Simulation summary

crystal	space group	functional	result	expt.
NaCaMnH6	F-43m, #216	HSE06 hybrid DFT	calculated direct gap E_g^dir 2.69 eV	-
BiCd3Br3	Pm, #6	HSE06 hybrid DFT	calculated direct gap E_g^dir 1.24 eV	-
Na2CeMnSe4	P2/m, #10	r2SCAN meta-GGA	calculated direct gap E_g^dir 0.36 eV	-
Lu3AlO6	Cmc21	HSE06 hybrid DFT	calculated direct gap E_g^dir 5.89 eV; calculated E_g (with SOC) 5.78 eV	-
Sr5Ta4O15	P-3m1	HSE06 hybrid DFT	calculated direct gap E_g^dir 4.61 eV; density ρ 7.27 g/cm3; E_hull (compound itself excluded from the hull) 15 meV per atom	band gap = 4.75 eV (powder)
AgZnVO4	I-4	HSE06 hybrid DFT	calculated direct gap E_g^dir 3.85 eV; calculated E_g (with SOC) 3.70 eV	-
β-NaFeO2-type LiGaS2	-	HSE06 hybrid DFT	calculated direct gap E_g^dir 4.23 eV	band gap = 3.93 eV (300 K, optical absorption)
KPbCoBr5	C2/c, #15	HSE06 hybrid DFT	calculated direct gap E_g^dir 3.43 eV; calculated E_g (with SOC) 3.25 eV	-
NaTlTiCl6	P312, #149	HSE06 hybrid DFT	calculated direct gap E_g^dir 2.57 eV; calculated E_g (with SOC) 2.43 eV; calculated minimum direct band gap with spin-orbit coupling 2.55 eV	-
C26H36N2O6P2	P-1, #2	HSE06 hybrid DFT	calculated direct gap E_g^dir 5.60 eV; calculated E_g (with SOC) 5.56 eV	-
MgTa2O6	P321	HSE06 hybrid DFT	calculated direct gap E_g^dir 5.17 eV; calculated E_g (with SOC) 5.12 eV; calculated minimum direct band gap with spin-orbit coupling 5.16 eV	MgTa2O6 (P42/mnm): band gap = 4.28 eV (absorption edge in optical transmission), optical gap = 4.28 eV (at an unstated temperature, from the absorption edge in transmission, on a single crystal)
rock-salt BaO	Fm-3m, #225	r2SCAN+rVV10	calculated direct gap E_g^dir 2.27 eV	smallest direct gap = 3.98 eV (NaCl type, single crystal, 2 K, direct gap at X point)
K2CuGaAs2	Ibam, #72	HSE06 hybrid DFT	calculated direct gap E_g^dir 1.55 eV	-
SrMg2O3	Immm, #71	r2SCAN0	calculated direct gap E_g^dir 6.27 eV; density ρ 4.25 g/cm3; E_hull (compound itself excluded from the hull) 74 meV per atom	-
FeAsO4	P-1, #2	HSE06 hybrid DFT	calculated direct gap E_g^dir 4.25 eV	-
CaBiSe2F	P4/nmm, #129	r2SCAN+rVV10	calculated direct gap E_g^dir 0.84 eV; calculated E_g (with SOC) 0.32 eV	-